DFT results

- W2CoPt4Cu [P4/mmm]: PBEsol+DMFT Sommerfeld coefficient 35.232 mJ/(mol K²)
- Y-Pd-Ag compound Y2PdAg [Fm-3m, #225]: PBEsol+DMFT Sommerfeld coefficient 7.684 mJ/(mol K²)
- Ta-Mn-Fe compound Ta3MnFe2 [P4/mmm, #123]: PBEsol+DMFT Sommerfeld coefficient 37.488 mJ/(mol K²)
- Mo-Al compound MoAl5 [R32, #155]: PBEsol+DMFT Sommerfeld coefficient 4.038 mJ/(mol K²)
- Cr-Co compound CrCo5 [P1, #1]: PBEsol+DMFT Sommerfeld coefficient 45.954 mJ/(mol K²)
- Ta-V-Ir compound TaVIr2 [I4/mmm, #139]: PBEsol+DMFT Sommerfeld coefficient 11.892 mJ/(mol K²)
- Dy2IrRu3Si4 (dysprosium iridium ruthenium silicide) [C222, #21]: PBEsol+DMFT Sommerfeld coefficient 9.59 mJ/(mol K²)
- Nb2WSe6 (niobium tungsten selenide) [C2/m, #12]: PBEsol+DMFT Sommerfeld coefficient 6.957 mJ/(mol K²)
- Zr-Ru-Zn-In compound ZrRuZnIn [F-43m, #216], constrained to the ZrCoZnIn lattice: PBEsol+DMFT Sommerfeld coefficient 8.640 mJ/(mol K²)
- W-Ir-Co compound W2IrCo [I4/mmm, #139]: PBEsol+DMFT Sommerfeld coefficient 5.176 mJ/(mol K²)
- Ni-Sn compound NiSn2 [Fm-3m, #225]: PBEsol+DMFT Sommerfeld coefficient 3.198 mJ/(mol K²)
- C54 titanium disilicide (TiSi2) [Fddd, #70]: PBEsol+DMFT Sommerfeld coefficient 2.889 mJ/(mol K²); vs lab value: Sommerfeld coefficient 3.36 mJ/(mol K²) (from 1.6 to 22 K, from the heat capacity, on a single crystal)